Calculated properties

Tl2PdAs4Se6S2 in C2/m by DFT-HSE06 => theoretical least direct gap 1.75 eV, theoretical band gap with spin-orbit coupling 1.58 eV
Ga1 S4 Sc2 in Fd-3m, No. 227 by DFT-r2SCAN => bulk modulus 76 GPa
Ca1 In2 Te3 in P-3m1, No. 164 by r²SCAN+rVV10 => bulk modulus 44 GPa
Ag1 F5 Sn1 in C2/c, No. 15 by DFT-r2SCAN (remark: has imaginary modes) => electronic permittivity 2.35, ionic permittivity 3.77, refractive index 1.53, birefringence 0.057, reflectance below the gap 0.044, electronic polarisability 8.56 Å³ per formula unit
orthorhombic As2O5, point defect W_As, 4a (0.12, 0.65, 0.9) by DFT-HSE06 (remark: further charges may be stable) => transition level above valence band (+1/0) 3.08 eV, transition level below conduction band (+1/0) 0.69 eV
LaLuO3 in R-3, (10-11) surface, 9.6 Å film by r²SCAN+D3(BJ) (remark: doubtful: it includes the strain energy of another functional's geometry) => surface energy 1.52 J/m2
C13H11Br2N2Sb in Cm, No. 8, under biaxial strain of +2% in the (001) plane by DFT-PBEsol => theoretical band gap 1.97 eV
Ba1 Si1 Sr1 in Pnma, No. 62 by r²SCAN shifted to the HSE06 gap => theoretical onset above band gap 0.02 eV, onset of direct absorption at 10 per μm 1.38 eV, direct absorption at 589 nm 44 per μm, efficiency of an ideal solar cell 0.5 μm thick by direct absorption 6.8 %
ordered Hf0.5Zr0.5O2 in Pc, No. 7, Ga_Hf–Si_Hf, ordered alloy structure by PBE0 (remark: the host may rearrange around Ga_Hf–Si_Hf(+1)) => binding energy (positive if they attract) (Ga_Hf(0) + Si_Hf(+1) → Ga_Hf–Si_Hf(+1)) 0.45 eV
Ag4 Al1 La1 Y2 in P4/mmm, No. 123, SL with (m, n) = (1, 1) by DFT-r2SCAN => density of states within about 0.4 eV of the Fermi level 0.682 states/eV per atom
Ca2 Ga4 Pd3 in Fmmm, No. 69 by DFT-r2SCAN => permittivity at 633 nm (ε1) -12, permittivity at 633 nm (ε2) 15
Bi2O2Te in I4/mmm, +3% uniaxial strain along [001] by DFT-r2SCAN => lattice constant a 3.965 Å, lattice constant c 13.18 Å, density 9.262 g/cm³, mean distance to the nearest neighbour 2.568 Å, shortest distance from Bi to its first shell of neighbours 2.343 Å, longest distance from Bi to its first shell of neighbours 2.343 Å [measured: unstrained Bi2O2Te (tetragonal layered, I4/mmm): a = 3.98, c = 12.7 Å]